## monoclinic LuO2 [C2/m, No. 12]
r2SCAN results
lowest zone-centre optic mode frequency (negative when imaginary): 101.4 cm-1
mean linear thermal expansivity at 300 K: 6.737 ×10⁻⁶ K⁻¹
average Grüneisen parameter at 300 K: 1.320
molar heat capacity at constant pressure and 300 K: 59.01 J/(mol K)
entropy (298.15 K): 61.86 J/(mol K)

## tetragonal Pd9Au2Zn [P4/mmm, No. 123]
r2SCAN results
hull distance: 7 meV atom⁻¹
E_coh: 3.92 eV atom⁻¹
density of states at the Fermi energy: 1.09 per eV per atom
unrenormalized Sommerfeld coefficient γ0: 30.7 mJ/(mol K²)
mass per unit volume: 12.91 g/cm3
heat of formation with spin-orbit effects included: -0.158 eV atom⁻¹

## Ni4Cu3Si [I4/mmm]
r²SCAN, harmonic, at constant volume results
harmonic heat capacity CV at 298 K (r2SCAN): 182.4 J/(mol K)

## orthorhombic FeS [Cmme, No. 67]
r²SCAN+rVV10 results
S_vib(50 K): 5.4 J/(mol K)
S_vib(100 K): 16.2 J/(mol K)
S_vib(200 K): 38.0 J/(mol K)
S_vib(298 K): 54.6 J/(mol K)
S_vib(600 K): 87.4 J/(mol K)
S_vib(1000 K): 112.4 J/(mol K)
experimental value: FeS (pyrrhotite-α): standard entropy 60.29 J/(mol K) (298 K)

## tetragonal LaMg2Cu2 [I4/mmm, No. 139]
r2SCAN results
hull distance: 35 meV atom⁻¹
E_coh: 3.16 eV atom⁻¹
density of states at the Fermi energy: 0.66 per eV per atom
unrenormalized Sommerfeld coefficient γ0: 7.75 mJ/(mol K²)
mass per unit volume: 4.96 g/cm3

## orthorhombic La11In9Al4 [Cmmm, No. 65]
r2SCAN results
hull distance: 57 meV atom⁻¹
E_coh: 3.87 eV atom⁻¹
density of states at the Fermi energy: 0.56 per eV per atom
unrenormalized Sommerfeld coefficient γ0: 31.7 mJ/(mol K²)
mass per unit volume: 6.35 g/cm3

## monoclinic K2MoO4 [C2/m, No. 12]
r2SCAN results
S_vib(50 K): 26.6 J/(mol K)
S_vib(100 K): 73.5 J/(mol K)
S_vib(200 K): 147.0 J/(mol K)
S_vib(298 K): 199.5 J/(mol K)
S_vib(600 K): 305.9 J/(mol K)
S_vib(1000 K): 390.6 J/(mol K)
experimental value: standard entropy 199.3 J/(mol K) (298.15 K, adiabatic calorimetry)

## Sr2Pd3PtIn4 [P-4m2]
r2SCAN results
hull distance: 42 meV atom⁻¹
E_coh: 3.83 eV atom⁻¹
density of states at the Fermi energy: 0.47 per eV per atom
unrenormalized Sommerfeld coefficient γ0: 11.1 mJ/(mol K²)
mass per unit volume: 8.12 g/cm3
heat of formation with spin-orbit effects included: -0.699 eV atom⁻¹

## TiRuAl4 [Amm2]
PBEsol+DMFT results
Sommerfeld coefficient γ: 6.852 mJ/(mol K²)

## CoW [Pm-3m], on the lattice of CoFe
PBEsol+DMFT results
Sommerfeld coefficient γ: 9.678 mJ/(mol K²)

## tetragonal GdPS4 [I41/acd, No. 142]
r2SCAN results
CV at 50 K: 36.6 J/(mol K)
CV at 100 K: 75.0 J/(mol K)
CV at 200 K: 112.8 J/(mol K)
CV at 298 K: 129.0 J/(mol K)
CV at 600 K: 143.4 J/(mol K)
CV at 1000 K: 147.6 J/(mol K)

## orthorhombic Ti6Zn5Ga [Cmmm, No. 65]
r2SCAN results
hull distance: 51 meV atom⁻¹
E_coh: 3.46 eV atom⁻¹
density of states at the Fermi energy: 0.62 per eV per atom
unrenormalized Sommerfeld coefficient γ0: 17.4 mJ/(mol K²)
mass per unit volume: 6.20 g/cm3

## cubic HfVCr4 [F-43m, No. 216]
r2SCAN results
hull distance: 171 meV atom⁻¹
E_coh: 3.99 eV atom⁻¹
density of states at the Fermi energy: 0.57 per eV per atom
unrenormalized Sommerfeld coefficient γ0: 8.10 mJ/(mol K²)
mass per unit volume: 8.97 g/cm3
heat of formation with spin-orbit effects included: 0.167 eV atom⁻¹

## orthorhombic ScB2C [Pbam, No. 55]
r2SCAN results
hull distance: 19 meV atom⁻¹
E_coh: 6.66 eV atom⁻¹
density of states at the Fermi energy: 0.20 per eV per atom
unrenormalized Sommerfeld coefficient γ0: 1.88 mJ/(mol K²)
mass per unit volume: 3.51 g/cm3

## Mn23C6 [Fm-3m]
PBEsol+DMFT results
Sommerfeld coefficient γ: 163.50 mJ/(mol K²)

## rhombohedral BaCo(SO4)2 [R-3, No. 148]
harmonic phonons (r²SCAN+U, with PBEsol+U's Born charges) results
ratio of upper to lower edge of the lowest phonon band gap (r2SCAN+U, 1 if no gap): 1.03
vibrational zero-point energy at the r2SCAN+U level: 89.0 meV atom⁻¹
S_vib (298 K, r2SCAN+U): 227 J/(mol K)
phonon heat capacity at 298 K in the harmonic approximation (r2SCAN+U): 198 J/(mol K)

## rhombohedral Ca3PtO6 [R-3, No. 148]
r2SCAN results
CV at 50 K: 25 J/(mol K)
CV at 100 K: 80 J/(mol K)
CV at 200 K: 161 J/(mol K)
CV at 298 K: 200 J/(mol K)
CV at 600 K: 235 J/(mol K)
CV at 1000 K: 244 J/(mol K)

## monoclinic Mg2ZnO3 [Cc, No. 9]
r2SCAN results
S_vib(50 K): 4.8 J/(mol K)
S_vib(100 K): 21.0 J/(mol K)
S_vib(200 K): 62.4 J/(mol K)
S_vib(298 K): 102.0 J/(mol K)
S_vib(600 K): 190.8 J/(mol K)
S_vib(1000 K): 263.4 J/(mol K)

## triclinic AuSiF6 [P-1, No. 2]
r²SCAN+rVV10 results
S_vib(50 K): 21.6 J/(mol K)
S_vib(100 K): 56.8 J/(mol K)
S_vib(200 K): 122.4 J/(mol K)
S_vib(298 K): 176.8 J/(mol K)
S_vib(600 K): 296.8 J/(mol K)
S_vib(1000 K): 393.6 J/(mol K)

## orthorhombic Sc3Ir4Al [Pmmm, No. 47]
r2SCAN results
hull distance: 26 meV atom⁻¹
E_coh: 6.60 eV atom⁻¹
density of states at the Fermi energy: 0.09 per eV per atom
unrenormalized Sommerfeld coefficient γ0: 1.68 mJ/(mol K²)
mass per unit volume: 12.27 g/cm3
heat of formation with spin-orbit effects included: -1.061 eV atom⁻¹

## Ti2VMo [F-43m]
r2SCAN results
hull distance: 62 meV atom⁻¹
E_coh: 4.93 eV atom⁻¹
density of states at the Fermi energy: 1.19 per eV per atom
unrenormalized Sommerfeld coefficient γ0: 11.24 mJ/(mol K²)
mass per unit volume: 6.39 g/cm3

## monoclinic K2MgSn2S6 [C2/m, No. 12]
r²SCAN+rVV10 results
CV at 50 K: 64 J/(mol K)
CV at 100 K: 152 J/(mol K)
CV at 200 K: 229 J/(mol K)
CV at 298 K: 252 J/(mol K)
CV at 600 K: 268 J/(mol K)
CV at 1000 K: 272 J/(mol K)

## orthorhombic SrPtGeSi [Cmcm, No. 63]
r2SCAN results
hull distance: 0.0 meV atom⁻¹
E_coh: 4.87 eV atom⁻¹
density of states at the Fermi energy: 0.39 per eV per atom
unrenormalized Sommerfeld coefficient γ0: 3.72 mJ/(mol K²)
mass per unit volume: 7.68 g/cm3
heat of formation with spin-orbit effects included: -0.858 eV atom⁻¹

## tetragonal LaSnO [P4/nmm, No. 129]
r²SCAN, harmonic results
ratio of upper to lower edge energy of the lowest-energy phonon gap with the r2SCAN meta-GGA (taken as 1 if gapless): 1.33
zero-point energy (ZPE) calculated with r2SCAN: 35.5 meV atom⁻¹
r2SCAN vibrational entropy at 298 K: 105.9 J/(mol K)

## scheelite-type LuVO4
r2SCAN results
lowest zone-centre optic mode frequency (negative when imaginary): 110.8 cm-1
mean linear thermal expansivity at 300 K: 6.161 ×10⁻⁶ K⁻¹
average Grüneisen parameter at 300 K: 1.135
molar heat capacity at constant pressure and 300 K: 110.94 J/(mol K)
entropy (298.15 K): 111.60 J/(mol K)
experimental value: LuVO4 (zircon, I41/amd): linear thermal expansion coefficient 6.34 10⁻⁶/K (298 to 1273 K, average over axes, high-temperature XRD)

## rhombohedral RbAmTe2 [R-3m, No. 166]
r²SCAN+rVV10 results
hull distance: 1 meV atom⁻¹
E_coh: 3.54 eV atom⁻¹
density of states at the Fermi energy: 0.75 per eV per atom
unrenormalized Sommerfeld coefficient γ0: 7.04 mJ/(mol K²)
mass per unit volume: 6.28 g/cm3
heat of formation with spin-orbit effects included: -1.444 eV atom⁻¹

## L12 Ni3Ge
r²SCAN+DMFT at 600 K with a fixed double counting results
minimum of the magnetic-ion character at the VBM and at the CBM (DMFT, 0 if gapless or if the gap is set by a wide band): 0.00 %
electronic heat capacity coefficient by DMFT: 7.72 mJ/(mol K²)

## rhombohedral Zn2Ga2O5 [R3m, No. 160]
r2SCAN results
CV at 50 K: 25.2 J/(mol K)
CV at 100 K: 71.1 J/(mol K)
CV at 200 K: 136.8 J/(mol K)
CV at 298 K: 172.8 J/(mol K)
CV at 600 K: 208.8 J/(mol K)
CV at 1000 K: 218.7 J/(mol K)

## La3Au2Al4 [C2/m]
r2SCAN results
hull distance: 62 meV atom⁻¹
E_coh: 4.33 eV atom⁻¹
density of states at the Fermi energy: 0.74 per eV per atom
unrenormalized Sommerfeld coefficient γ0: 15.66 mJ/(mol K²)
mass per unit volume: 6.94 g/cm3
heat of formation with spin-orbit effects included: -0.688 eV atom⁻¹

## monoclinic Bi4Ti3O12 [Cc, No. 9]
r2SCAN results
S_vib(50 K): 53 J/(mol K)
S_vib(100 K): 141 J/(mol K)
S_vib(200 K): 310 J/(mol K)
S_vib(298 K): 448 J/(mol K)
S_vib(600 K): 741 J/(mol K)
S_vib(1000 K): 973 J/(mol K)

## B2 RhGa
r2SCAN results
hull distance: 0.0 meV atom⁻¹
E_coh: 4.87 eV atom⁻¹
density of states at the Fermi energy: 0.30 per eV per atom
unrenormalized Sommerfeld coefficient γ0: 1.40 mJ/(mol K²)
mass per unit volume: 10.59 g/cm3

## tetragonal V3Al [P4/mmm, No. 123], biaxially strained by -1.6% in the (100) plane
PBEsol+DMFT results
Sommerfeld coefficient γ: 8.828 mJ/(mol K²)